Calculated properties

Compound  Space group  Case  Theory  Remark  Result  measured
Ba₃AgWO₆F  No. 4  -  DFT (r2SCAN)  -  atomic volume 16.5 Å3/atom  -
Sr₆Pt₂Au  No. 162  -  vdW-DF3-opt1  -  formation enthalpy -0.63 eV atom⁻¹  -
Ba₂Au₅Si₂  No. 123  -  DFT (r2SCAN)  -  colour parameter L* 74; CIELAB a* 1; CIELAB yellow-blue coordinate b* 12; C* (CIELAB color) 12  -
MgBeH₄  No. 62  -  hybrid DFT (HSE06)  -  calculated direct band gap 5.48 eV  -
Cu₂HgGeTe₂Se₂  No. 5  -  Boltzmann equation in r2SCAN+rVV10  without scattering by electrons  ratio of κ_L in the most conductive direction to that in the least conductive at 300 K (Boltzmann transport, r²SCAN) 1.27; lattice thermal conductivity along the least conductive direction at 300 K (BTE, r2SCAN) 1.54 W/mK; Tr(κ_L)/3 at 300 K from DFT (r2SCAN) and the Boltzmann transport equation 1.81 W/mK  -
MnPd₄In  No. 12  -  DFT (r2SCAN)  -  elastic shear modulus 45.6 GPa; Young's modulus 124 GPa; Poisson's ratio ν 0.36; density 10.5 g/cc; modulus of hydrostatic compression 150 GPa; Ranganathan–Ostoja-Starzewski anisotropy index 1.7  -
defect chalcopyrite ZnAl₂Se₄  -  (100) facet  DFT (r2SCAN)  -  surface ionisation energy 6.11 eV  -
VFeCoNi  No. 47  -  DFT (r2SCAN)  -  unscreened intraband plasma energy 4.04 eV; lowest unscreened intraband plasma energy over electric-field directions 3.68 eV; first (lowest) plasmon energy 13.02 eV; solar absorptance α_s (opaque) 37 %; light transmittance τ_v of a 10 nm layer 9 %; hyperbolic spectral bandwidth Δ(ħω) 0.00 eV  -
Ba₅AuP  No. 11  -  r2SCAN+rVV10  -  DOS at E_F with SOC 0.48 per eV per atom  -
BiCdS₂Br  No. 12  Br(S), 4i site at (0.08, 0, 0.76), under the growth conditions most favorable for the defect  r2SCAN with HSE06 band edges  -  energy of defect formation with the Fermi level at the gap centre 0.04 eV  -
Pb4Cd2Se5Te  P-3m1  -  hybrid DFT (HSE06)  -  calculated smallest direct gap 0.893 eV  -
ZrCl₃  No. 12  -  r2SCAN+rVV10 shifted to the HSE06 gap  -  refractive index at 589 nm at 22° to the c axis 1.99; index of refraction at 589 nm along a principal axis tilted 22° from a 2.14; refractive index along the b axis at 589 nm 2.92  -
K3NdP2S8  P21/c  -  r2SCAN+rVV10 shifted to the HSE06 gap  -  refractive index along the b axis at 589 nm 2.15; refractive index at 589 nm at 21° to the c axis 2.17; index of refraction at 589 nm along a principal axis tilted 21° from a 2.18  -
TaO2  I41/a  neutral Ta vacancy, Ta-rich  DFT (r2SCAN)  -  ΔE_f without atomic relaxation 7.04 eV  -
KLaSe₂  No. 166  -  DFT (r2SCAN)  -  atomic volume 32.4 Å3/atom  -
6H-CaAlSi  P63/mmc  -  DFT (r2SCAN)  -  ρλ figure of merit along the worst transport axis 58.2 ×10⁻¹⁶ Ω m²  -
SiP₂O₆F₂  No. 147  -  DFT (r2SCAN)  doubtful: it includes the strain energy of another functional's geometry  formation enthalpy -2.68 eV atom⁻¹  -
GaAl₃N₃As  No. 8  P = 6 GPa  DFT (r2SCAN)  -  longest N–neighbour distance in the first coordination sphere 2.089 Å; ΔV/V_0 -3.954 %  -
ScNiRhGe₃  No. 139  -  DFT (r2SCAN)  -  imaginary part of the dielectric constant due to interband transitions at 3 eV 15; imaginary part of the dielectric constant due to interband transitions at 5 eV 9.5  -
BiNb₃O₉  No. 4  non-spin-polarized  DFT (r2SCAN)  -  atomic volume 13.1 Å3/atom  -
Hg2ZnTe3  Cc  Li on Hg's site, site 4a at 0 0.08 0  hybrid DFT (HSE06)  -  transition level ε(0/1-) measured from the VBM 0.01 eV; transition level ε(0/1-) measured down from the CBM 0.65 eV  -
amorphous Si62Ca23B15 oxide  -  -  r2SCAN with HSE06's shift  a learned potential made the glass  calculated optical band gap E_g from the Tauc plot 6.795 eV; real part of the refractive index at 633 nm 1.543  -
CaAg2S2  P-3m1  electrons  HSE06 with spin–orbit coupling  -  highest power factor normalised by the relaxation time at 300 K 1.9 ×10¹⁰ W/(m K² s); highest power factor normalised by the relaxation time at 600 K 5.2 ×10¹⁰ W/(m K² s); highest power factor normalised by the relaxation time at 900 K 9.3 ×10¹⁰ W/(m K² s)  -
scheelite-type HfSiO₄  No. 88  -  DFT (r2SCAN)  -  elastic shear modulus 123 GPa; Young's modulus 319 GPa  HfSiO4 (I41/amd): Young's modulus 297 GPa (powder, nanoindentation)
Sr₃In₁₁  No. 71  -  DFT (r2SCAN)  -  DOS(E_F) 0.38 per eV per atom  -
LiBaBi  No. 194  -  r2SCAN+rVV10  -  rms vibrational amplitude of lithium along a single axis at T = 0 K 0.099 Å; rms vibrational amplitude of barium along a single axis at T = 0 K 0.043 Å; rms vibrational amplitude of bismuth along a single axis at T = 0 K 0.038 Å  -
RbPbCl₃  No. 148  -  evGW0@r2SCAN  -  calculated band-gap energy 5.92 eV  -
La₄O₄S₃  No. 38  -  DFT (r2SCAN)  -  energy above the convex hull 1 meV/atom; atomisation energy per atom 6.42 eV atom⁻¹; density 5.38 g/cc  -
melt-quenched amorphous AlSiYOx (Al:Si:Y = 52:25:23)  -  -  hybrid DFT (HSE06)  a learned potential made the glass  calculated electronic gap counting tail states 5.540 eV  -
LaAcO₂  No. 166  -  DFT (r2SCAN)  -  net spin moment 0.00 μ_B/atom  -
Nb₂MoAu  No. 225  -  MS2  -  atomic volume 17.1 Å3/atom  -
La₂Ni₄InGa  No. 164  -  DFT (r2SCAN)  -  imaginary part of the dielectric constant due to interband transitions at 0.5 eV 45; imaginary part of the dielectric constant due to interband transitions at 0.75 eV 27; imaginary part of the dielectric constant due to interband transitions at 1 eV 24; imaginary part of the dielectric constant due to interband transitions at 1.25 eV 20; imaginary part of the dielectric constant due to interband transitions at 1.5 eV 16; imaginary part of the dielectric constant due to interband transitions at 2 eV 18  -